First-principles data

HSE06 gives Sr₃Hg₂P₄ (C2/m) a bandgap calculated with spin–orbit coupling (SOC) of 0.00 eV.
rVV10 predicts that MoS2 (R-3m) has a bulk modulus B0 of 49 GPa. As measured, MoS2 (P63/mmc) has a bulk modulus of 53.4 GPa (powder, energy-dispersive synchrotron XRD in a diamond anvil cell).
r2SCAN gives SrAuAl4 (Cmcm) a Re εr at 633 nm wavelength of -3.4 and an Im(ε) at 633 nm of 28.
r2SCAN predicts that YTa₃C₄ (Cmmm) has a dip position in the reflection spectrum of 600 nm and a minimum reflectance of the dip of 30 %.
r2SCAN predicts that Ag₃Bi₄S₈ (C2/m) has a DOS-weighted average of E − EF over occupied S 3p states of -2.85 eV.
r²SCAN+rVV10 predicts that Pm-3m LuMg(110) on Fm-3m Rb2O(111) (remark: this method failed a lab check: work of separation) has a work of separation of 0.33 J m-2.
r²SCAN+rVV10 gives Zn₃₈.₁Al₉.₅O₅₂.₄ glass (remark: a learned potential made the glass) a vibrational specific heat (harmonic, T = 100 K) of 0.243 kJ/(kg K), a vibrational specific heat (harmonic, T = 150 K) of 0.348 kJ/(kg K), a vibrational specific heat (harmonic, T = 200 K) of 0.430 kJ/(kg K), a vibrational specific heat (harmonic, T = 250 K) of 0.491 kJ/(kg K), a vibrational specific heat (harmonic, T = 300 K) of 0.535 kJ/(kg K) and a vibrational specific heat (harmonic, T = 400 K) of 0.593 kJ/(kg K).
PBEsol predicts that CsVCl₆ (R-3) has a lowest ω_opt(Γ) (< 0 if imaginary) of 44.82 cm^-1.
r²SCAN+rVV10 and r²SCAN gives AgAuAl2Te4 (I-4) (remark: signs depend on the cell's orientation) a piezoelectric coefficient d14 of 7.5 pC/N, a piezoelectric coefficient d15 of -0.6 pC/N, a piezoelectric coefficient d31 of 0.8 pC/N and a piezoelectric coefficient d36 of -0.6 pC/N.
HSE06 predicts that TlVO₃ (Pbcm) has a theoretical smallest direct band-gap energy Eg,dir of 4.08 eV, a bandgap calculated with spin–orbit coupling (SOC) of 3.99 eV and a theoretical direct band gap with SOC of 4.06 eV.
PET-OMat-S+D3(BJ) (machine-learned potential) predicts that wurtzite-stannite Cu₂ZnSnS₄ has a formation energy of -0.52 eV atom⁻¹. Measurements on Cu2ZnSnS4 (I-4) find a formation enthalpy of -468 kJ/mol, or -0.606 eV per atom (at 298 K, by reaction calorimetry from simple sulphides).
r2SCAN gives Bi_Si (site 2 of 2) in coesite (SiO₂) (site fraction 1/8) a substitution energy of 7.82 eV.